Formula & Space group & Case & Theory & Remark & Result & expt. \\
\hline
ISb2Te & R-3m & - & r2SCAN + SOC & - & valence-band spin-splitting energy 0.00 meV; α (VB spin splitting) 0.00 eV Å; SOC-induced conduction-band spin splitting 0.00 meV; conduction-band spin-splitting coefficient α 0.00 eV Å & - \\
C2NY6 & C2/m & - & rSCAN & - & density of states N(E) averaged over approximately EF ± 0.2 eV 0.696 states/eV per atom & - \\
Na2In2GeS6 & Cc & on the r2SCAN+rVV10 structure & DD-RSH-CAM with spin-orbit coupling & - & theoretical energy gap 4.27 eV & band gap 3.17 eV (powder, 298 K, UV-vis diffuse reflectance) \\
GeO6SnTa2 & C2 & - & PBEsol & doubtful: the cell and its end members may not have kept one structure & ΔH_mix relative to SnTaO3 (C2) and GeTaO3 (C2) -6.094 meV per atom & - \\
Ag9Mg2Sr & R-3m & - & r2SCAN & - & bare Drude plasma energy 5.59 eV; smallest principal Drude plasma energy ħω_p 5.03 eV; ħω of the lowest plasmon 6.33 eV; LSPR quality factor −ε′/ε″ (λ = 633 nm) 3.4; total solar absorptance of an opaque surface 15 %; luminous transmittance of a 10 nm thick film 47 % & - \\
Ni(NH3)6(I3)2 & C2/c & - & r2SCAN+U+rVV10 & - & magnetic moment per atom 0.00 Bohr magnetons per atom & - \\
O6PaSiV & P312 & - & r2SCAN & - & Si 3p orbital occupancy per atom 0.8; mean energy of the filled silicon 3p states measured from the valence band edge -7.07 eV; O 2p orbital occupancy per atom 4.8; mean energy of the filled oxygen 2p states measured from the valence band edge -4.83 eV & - \\
In2SiTe & I-42d & - & r2SCAN+rVV10 & - & EFG Vzz (In) -25.3 ×10²¹ V/m²; EFG asymmetry parameter η at the In site 0.46; In quadrupolar coupling constant CQ (absolute value) 473 MHz; highest zero-field quadrupole resonance frequency of the In nuclei 77.4 MHz; EFG Vzz (Si) -0.174 ×10²¹ V/m²; EFG asymmetry parameter η at the Si site 0.00 & - \\
Cu2Ga9La3 & Immm & - & r2SCAN & - & hyperbolic spectral bandwidth Δ(ħω) 0.00 eV; mean imaginary part of the interband dielectric function from 800 to 2500 nm 41 & - \\
Co2FeGa0.75Si0.25 & Fm-3m & random alloy & r2SCAN & - & V/N 11.3 Å^3/atom & - \\
ScTi2Ir9 & P4/mmm & - & r2SCAN & - & shear modulus of elasticity 159 GPa; Young's modulus E 405 GPa; Poisson's ratio ν 0.27; density ρ 17.8 g/cm^3; bulk modulus (K) 298 GPa; universal anisotropy index A^U 0.82 & - \\
cubic CuSe2 & - & - & r2SCAN & - & plasma frequency ωp 3.77 eV; RMS Fermi velocity 4.25 ×10⁵ m/s; electrical resistivity times electron MFP 15.3 ×10⁻¹⁶ Ω m² & CuSe2 (phase not stated): plasma energy 5.4 eV (approximate, free-carrier part with interband transitions removed, reflectivity Drude-oscillator fit) \\